Calculated properties

## CsCu4S3 in P4/mmm, neutral Cu vacancy, 32-atom simulation cell, with respect to the elemental phases
PBEsol results
formation energy E_f: 0.39 eV

## Re4OsC in P-3m1
r2SCAN results
mean atomic volume: 13.0 A^3/atom

## Y2ZnS4 in Pnma, F-on-S substitution, 4c (0.07, 0.25, 0.74)
HSE06 results
(+/-) level relative to the valence band maximum: 3.01 eV
(+/-) level's depth below the conduction band minimum: 0.37 eV

## La2Ir4CuSi3 in P-4m2
r2SCAN results
R at λ = 450 nm: 49 %
R at λ = 550 nm: 54 %
R at λ = 633 nm: 54 %
R at λ = 650 nm: 55 %

## PrNiGe3 in Cmmm, (131) surface, no spin
r2SCAN results
specific surface energy: 1.05 J/m2

## LiMgPt2Al2(10-11) surface in P-3m1
r2SCAN results
work function Φ: 3.68 eV

## Ge6SiO8 in F-43m
r2SCAN+rVV10 results
mean atomic volume: 15.7 A^3/atom

## CrCo2PdN in P4/mmm
PBEsol results
enthalpy of formation: -0.14 eV atom⁻¹

## Mn2P in I4/mcm
HSE06 results
calculated band gap Eg: 0.00 eV
expt.: Mn2P (P-62m): band gap 0 eV (a metal, no gap)

## RbKBr2 in R-3m
HSE06 results
calculated band gap Eg: 5.43 eV

## C11H12N6O3 in Cc
r2SCAN+rVV10 results
N 2p electron count per atom (filled states): 3.4
occupied N 2p band center relative to the valence band maximum: -5.35 eV

## Ga2Te5 in Cmc21
r2SCAN+D3(BJ) results
conduction-band effective mass: 0.30 m0

## Nb3C4 in Immm, cell parameters taken from Nb3B4
WC results
electronic density of states near the Fermi level (within about 0.2 eV): 0.416 states/eV per atom

## Ba2MgAl2Sb4 in C2/m
r2SCAN+rVV10 results
second-order elastic constant C46: 7.2 GPa

## Ti2CoCu3Al2 in Pm, Hg-on-Al substitution (5-fold site), 1/8 substitution
r2SCAN-L results
electronic density of states near the Fermi level (within about 0.4 eV): 0.691 states/eV per atom

## K3FeO3(11-1) surface in C2/m, K-terminated, with K2O beneath, from the bulk band edges
r2SCAN+U results
surface ionization potential (IP): 2.73 eV